Crystal	Space group	System	experiment	Theory	Remark	Result
y-yttrium disilicate	-	-	-	r²SCAN	-	calculated least direct gap 6.11 eV
gamma-gallium selenide	-	-	band gap = 2.01 eV (295 K, photoluminescence peak)	vdW-DF-cx	-	calculated least direct gap 0.80 eV
magnesium orthoborate	R-3c	-	-	r²SCAN	-	calculated least direct gap 4.95 eV
Ti4NiO10	I4_1/a	-	-	HSE06	-	calculated least direct gap 2.37 eV
LuCsSe2	P6_3/mmc	-	-	r2SCAN+rVV10	-	calculated least direct gap 2.88 eV
Cu2YTbO4	P-3m1	-	-	HSE06	4f levels left out	calculated least direct gap 4.03 eV
tristrontium diantimonide	P-3m1	-	-	HSE06	-	calculated least direct gap 1.32 eV; calculated band gap with spin-orbit coupling 0.94 eV; calculated least direct gap with spin-orbit coupling 1.28 eV
Ga2SrTe4	I422	-	Ga2SrTe4 (I4/mcm): band gap = 0.93 eV (powder, 295 K, diffuse reflectance)	HSE06	-	calculated least direct gap 1.31 eV; calculated band gap with spin-orbit coupling 0.71 eV; calculated least direct gap with spin-orbit coupling 1.30 eV
CsYZnSe3	Cmcm	on the r2SCAN+rVV10 structure	band gap = 2.41 eV ((010) face, optical)	B3LYP	-	calculated least direct gap 3.49 eV
silver bismuth sulfide	R-3m	-	AgBiS2 (phase not stated): optical gap = 0.9 eV (reflectivity)	r²SCAN	-	calculated least direct gap 1.54 eV; calculated band gap with spin-orbit coupling 0.37 eV
MoTl2KF6	Fm-3m	-	-	HSE06	-	calculated least direct gap 2.33 eV
UScPb2S6	P2_1/c	-	-	HSE06	-	calculated least direct gap 1.95 eV
BiAgRbCl6	C2	-	-	HSE06	-	calculated least direct gap 1.64 eV; calculated band gap with spin-orbit coupling 1.53 eV
Cs4Ag2AsP	Amm2	-	-	HSE06	-	calculated least direct gap 1.61 eV; calculated band gap with spin-orbit coupling 1.59 eV
CdCa2O3	Immm	-	-	HSE06	-	calculated least direct gap 4.10 eV; calculated band gap with spin-orbit coupling 3.56 eV
PuMnCl5	C2/c	-	-	HSE06	-	calculated least direct gap 3.32 eV
RbKZrBr6	P-31c	-	-	r2SCAN+rVV10	-	calculated least direct gap 3.29 eV
C14H14Au2Cl2FeO2	P-1	-	-	r2SCAN+rVV10	-	calculated least direct gap 1.93 eV; calculated band gap with spin-orbit coupling 1.88 eV
C12H13ClN2O4	P2_1	-	-	HSE06	-	calculated least direct gap 4.01 eV; calculated band gap with spin-orbit coupling 3.87 eV
AuCe2P2O	P-1	-	-	HSE06	-	calculated least direct gap 0.63 eV
Cs4Pb3F10	I4/mmm	-	-	HSE06	-	calculated least direct gap 4.07 eV; calculated band gap with spin-orbit coupling 3.08 eV; calculated least direct gap with spin-orbit coupling 3.08 eV
XeF2N2O4	P-1	-	-	HSE06	-	calculated least direct gap 4.16 eV; calculated band gap with spin-orbit coupling 3.99 eV; calculated least direct gap with spin-orbit coupling 4.18 eV
KBa2SnBiH2(CN2)	P3m1	-	-	HSE06	-	calculated least direct gap 1.41 eV
Fr2O	R-3m	-	-	HSE06	-	calculated least direct gap 2.30 eV; calculated band gap with spin-orbit coupling 1.59 eV; calculated least direct gap with spin-orbit coupling 2.23 eV
AlInLiSi2N5	P2_1	-	-	HSE06	-	calculated least direct gap 4.79 eV; density 4.28 g/cm³; energy above competing phases 34 meV/atom
Ga3K	I-4m2	-	-	HSE06	-	calculated least direct gap 0.67 eV; calculated band gap with spin-orbit coupling 0.55 eV
C4H12O10Sr	P-1	-	-	HSE06	-	calculated least direct gap 6.23 eV; calculated band gap with spin-orbit coupling 6.13 eV
LaSc3Nb4(PO4)8(SO4)4	P1	-	-	r2SCANh	-	calculated least direct gap 3.95 eV; calculated band gap with spin-orbit coupling 3.94 eV; density 2.99 g/cm³; energy above competing phases 48 meV/atom
Ta7BiO19	P-6c2	-	-	HSE06	-	calculated least direct gap 4.52 eV; calculated band gap with spin-orbit coupling 4.06 eV; calculated least direct gap with spin-orbit coupling 4.06 eV
Fr2TlFeO4	I-4	-	-	HSE06	-	calculated least direct gap 2.70 eV; calculated band gap with spin-orbit coupling 2.58 eV
PuEr2Cs3S6	C2/m	-	-	HSE06	4f levels left out	calculated least direct gap 2.62 eV
CrSiP2ON5	Cm	-	-	HSE06	-	calculated least direct gap 4.13 eV